Computed values

formula & space group & experimental value & functional & incompressibility [GPa] \\
\hline
TaNbPt3 & P4mm & - & PET-OMat-S (machine-learned potential) & 225 \\
MgHfO3 & Pnma & - & DFT (r2SCAN) & 180 \\
ZnBiBa₂O₅ & Cmc2₁, orthorhombic & - & DFT (r2SCAN) & 63 \\
Sn₄TeSeS₂ & P2/m, monoclinic & - & r²SCAN+rVV10 & 55 \\
TiHfO₄ & P2₁2₁2, orthorhombic & TiHfO4 (columbite-type (alpha-PbO2), disordered cations, Pbcn): bulk modulus 147 GPa (ceramic, 300 K, high-pressure x-ray diffraction) & DFT (r2SCAN) & 219 \\
BeSr₂O₃ & C2/c, monoclinic & - & DFT (r2SCAN) & 86 \\
In₂Ru₃W & P4/mmm, tetragonal & - & hybrid DFT (HSE06) & 210 \\
Na₃La₉O₂₇B₈ & P6̄2m, hexagonal & - & DFT (r2SCAN) & 118 \\